DFT (PBEsol) run on Ti3Se (#63) finished: compression modulus = 139 GPa
r2SCAN meta-GGA run on Mg2NF (#141) finished: compression modulus = 113 GPa
r2SCAN meta-GGA run on CaAu2Si2 (#139) finished: compression modulus = 104 GPa
r2SCAN meta-GGA run on SmPdSb2 (#129) finished: compression modulus = 73 GPa
r2SCAN meta-GGA run on YNi2In (#194) finished: compression modulus = 96 GPa
r2SCAN meta-GGA run on LiEu4(CN2)3I3 (#194) finished: compression modulus = 47 GPa
DFT (PBEsol) run on Ba3GeSe5 (#140) finished: compression modulus = 37 GPa
r2SCAN meta-GGA run on C14 ScRu2 finished: compression modulus = 205 GPa
r2SCAN meta-GGA run on MgPd2Pt (P4/mmm) finished: compression modulus = 162 GPa
r2SCAN meta-GGA run on NdBi2O4I (#123) finished: compression modulus = 69 GPa
r²SCAN+rVV10 run on zirconium silicon telluride (#129) finished: compression modulus = 52 GPa [observed: bulk modulus 40.9 GPa (single crystal, high-pressure single-crystal X-ray diffraction)]
r2SCAN meta-GGA run on Sc6RuGa5 (#65) finished: compression modulus = 96 GPa
DFT (PBEsol) run on LiVTe2 (#194) finished: compression modulus = 54 GPa
r2SCAN meta-GGA run on Hf2Ta2C2AsP (#187) finished: compression modulus = 218 GPa
MACE-MPA-0 (machine-learned potential) run on Zr5Zn (#189) finished: compression modulus = 93 GPa
r2SCAN meta-GGA run on BaRh2In2 (P4/nmm) finished: compression modulus = 81 GPa
RPA run on NaCl-type yttrium monoantimonide, structure relaxed with r2SCAN+rVV10 finished: compression modulus = 74 GPa [observed: bulk modulus 58 GPa]
r²SCAN+U run on MgFe(CO3)2 (#2) finished: compression modulus = 121 GPa
MACE-MPA-0 (machine-learned potential) run on Mn2Fe2Ni3 (#44) finished: compression modulus = 137 GPa
r2SCAN meta-GGA run on Pd3B2 (#167) finished: compression modulus = 172 GPa
r2SCAN meta-GGA run on Ta2V3Mn (R-3m) finished: compression modulus = 229 GPa
r2SCAN meta-GGA run on Y2NiAs (Amm2) finished: compression modulus = 91 GPa
r2SCAN meta-GGA run on CrB-type ThCo finished: compression modulus = 104 GPa
r²SCAN+rVV10 run on Cs3RuO3 (Cmcm) finished: compression modulus = 32 GPa
r2SCAN meta-GGA run on KLuYSbO6 (#5) finished: compression modulus = 59 GPa
r²SCAN+rVV10 run on Ra2Bi2O7 (Imma) finished: compression modulus = 112 GPa
r²SCAN+rVV10 run on CrTe2 (P63mc) finished: compression modulus = 37 GPa
r²SCAN+U run on GaCrF4 (#15) finished: compression modulus = 39 GPa
HSE06 hybrid DFT run on cuprous aluminum tetrabromide (#82) finished: compression modulus = 7 GPa
PET-OMat-S (machine-learned potential) run on FeIr3Rh (#8) (remark: not the ground state) finished: compression modulus = 215 GPa
r2SCAN meta-GGA run on BaSr2La9Cu6N12 (Amm2) finished: compression modulus = 101 GPa
r²SCAN+U run on CoBPO4(OH)2 (#152) finished: compression modulus = 102 GPa